First-principles data

Q: What does r²SCAN give for Sc2NiCu6 (C2/m, No. 12)?
A: The V/N is 13.4 Å3/atom.

Task: estimate the r²SCAN result for MgIr2Ga2 (P4/mbm, No. 127).
Answer: V/N 15.1 Å3/atom

Task: estimate the PBEsol result for La4NiGa3 (Pmm2).
Answer: V/N 25.2 Å3/atom

Q: What does r²SCAN+U+rVV10 give for Mn(HSO4)2·H2O (P21/c, No. 14)?
A: The V/N is 10.1 Å3/atom.

Task: estimate the r²SCAN+rVV10 result for Sc3IBr7 (Cm, No. 8).
Answer: V/N 30.1 Å3/atom

Task: estimate the r²SCAN result for Cu3TaTeSe3 (R3m, No. 160).
Answer: V/N 23.7 Å3/atom

Task: estimate the r²SCAN result for Ga2Ti7O6 (C2/m, No. 12).
Answer: V/N 11.8 Å3/atom

Q: What does r²SCAN give for SnSiO4 (P-1)?
A: The V/N is 11.8 Å3/atom.

Q: What does PBEsol give for Ni4Cu5Sn3 (P3m1, No. 156)?
A: The V/N is 13.1 Å3/atom.

Q: What does PBEsol give for C15 LaOs2 (Fd-3m)?
A: The V/N is 18.7 Å3/atom.
Experiment gives it a volume of 19.29 Å³/atom (diffraction).

Task: estimate the MACE-MPA-0 (machine-learned potential) result for L12 TiIr3 (+2% equibiaxial strain in (111)).
Answer: V/N 15.0 Å3/atom
Experiment gives unstrained TiIr3 (Pm-3m) a volume of 14.21 Å³/atom (diffraction).

Task: estimate the GFN1-xTB (tight binding) result for B4As3P (P63mc, No. 186).
Answer: V/N 12.8 Å3/atom

Q: What does r²SCAN+rVV10 give for CuSi2BS6 (I-42d)?
A: The V/N is 17.9 Å3/atom.

Task: estimate the r²SCAN+SOC result for CsNa2Au3Br6 (C2/m, No. 12).
Answer: V/N 38.6 Å3/atom

Q: What does r²SCAN give for ScGaAl2O6 (C2/c, No. 15)?
A: The V/N is 10.6 Å3/atom.

Task: estimate the r²SCAN result for LuPO4 (P4/nbm).
Answer: V/N 10.4 Å3/atom
As measured, LuPO4 (I41/amd) has a volume of 11.40 Å³/atom (diffraction).

Task: estimate the PBEsol result for CaNbNO2 (I4/mcm, No. 140).
Answer: V/N 12.0 Å3/atom

Task: estimate the HSE06 result for HfCuGa (P-6m2, No. 187).
Answer: V/N 16.3 Å3/atom

Task: estimate the r²SCAN+rVV10 result for Hf3PtS4Te4 (P2/m, No. 10).
Answer: V/N 26.6 Å3/atom

Task: estimate the LDA result for indium bismuthide (InBi) (Fm-3m, No. 225).
Answer: V/N 29.1 Å3/atom
As measured, InBi (P4/nmm) has a volume of 29.88 Å³/atom (diffraction).

Task: estimate the r²SCAN result for SrNi2Si (Pmmn, No. 59).
Answer: V/N 18.3 Å3/atom

Task: estimate the r²SCAN+SOC result for InCu (P63/mmc, No. 194).
Answer: V/N 18.6 Å3/atom

Q: What does r²SCAN+U give for BaV2F6 (P-31m, No. 162)?
A: The V/N is 16.2 Å3/atom.

Q: What does r²SCAN give for HfFe2P2 (I4/mmm, No. 139)?
A: The V/N is 12.4 Å3/atom.